Computed values

Mg8Sn3Ge in Pm-3m, No. 221 by DFT-PBEsol → bulk elastic modulus 46 GPa
La2MgAu3Ga4 in P-4m2, No. 115 by DFT-r2SCAN → bulk elastic modulus 90 GPa
Ca2Au4Ga3Ge in P-4m2, No. 115 by DFT-r2SCAN → bulk elastic modulus 84 GPa
2H-molybdenum diselenide in P6_3/mmc, No. 194 by BEEF-vdW → bulk elastic modulus 29 GPa; vs experimental value: bulk modulus = 45.7 GPa (2H, high-pressure X-ray diffraction)
1T-niobium disulphide in P-3m1, No. 164 by r2SCAN+rVV10 → bulk elastic modulus 47 GPa; vs experimental value: NbS2 (3-layer polytype, R3m): bulk modulus = 57 GPa (powder X-ray diffraction in a diamond anvil cell to 14 GPa)
B2Al3As4Sb in Imm2 by PET-OMat-S (machine-learned potential) → bulk elastic modulus 78 GPa
CsKPdH2 in I4mm, No. 107 by PET-OMAD-S (machine-learned potential) → bulk elastic modulus 10 GPa
Ni8ZnSi2 in Immm, No. 71 by DFT-r2SCAN → bulk elastic modulus 204 GPa
RbCu3OSe in P3m1, No. 156 by MACE-MPA-0 (machine-learned potential) → bulk elastic modulus 22 GPa
PtCuGa2 in I-4m2, No. 119 by DFT-PBEsol → bulk elastic modulus 157 GPa
Sr2CaMg in I4/mmm by DFT-r2SCAN → bulk elastic modulus 16 GPa
SnGeO4 in P2/c, No. 13 by DFT-r2SCAN → bulk elastic modulus 228 GPa
4H-tin(IV) sulfide by r2SCAN+rVV10 → bulk elastic modulus 36 GPa; vs experimental value: SnS2 (berndtite, P-3m1): bulk modulus = 29 GPa (single crystal, isothermal, linear P-V fit to 5 GPa, static compression)
Re2C in P63/mmc by r2SCAN+D4 → bulk elastic modulus 431 GPa; vs experimental value: bulk modulus = 375 GPa (single crystal, single-crystal XRD under compression)
SrCoRuSi2 in I-4m2, No. 119 by DFT-r2SCAN → bulk elastic modulus 82 GPa
Ca3ScGa4 in P4/mmm, No. 123 by DFT-r2SCAN → bulk elastic modulus 49 GPa
spinel-type mercuric potassium cyanide by HSE06+D3 → bulk elastic modulus 18 GPa
indium(III) phosphide by vdW-DF3-opt2 → bulk elastic modulus 63 GPa; vs experimental value: bulk modulus = 71 GPa (cubic)
In4TeS3 in Pm, No. 6 by DFT-r2SCAN → bulk elastic modulus 23 GPa
Ca2Rh in Fm-3m, No. 225 by DFT-r2SCAN → bulk elastic modulus 43 GPa
Y2MgIrO6 in P2_1/c, No. 14 by DFT-r2SCAN → bulk elastic modulus 181 GPa
C14 TiCr2 in P6_3/mmc, No. 194 by DFT-r2SCAN → bulk elastic modulus 211 GPa; vs experimental value: bulk modulus = 159 GPa (C14)
PdBi4 in P4/nbm, No. 125 by r2SCAN+rVV10 → bulk elastic modulus 64 GPa
hexagonal BTO in P6_3/mmc, No. 194 by DFT-r2SCAN → bulk elastic modulus 156 GPa; vs experimental value: BaTiO3 (tetragonal perovskite, P4mm): bulk modulus = 124.6 GPa (290 K, high-pressure neutron powder diffraction)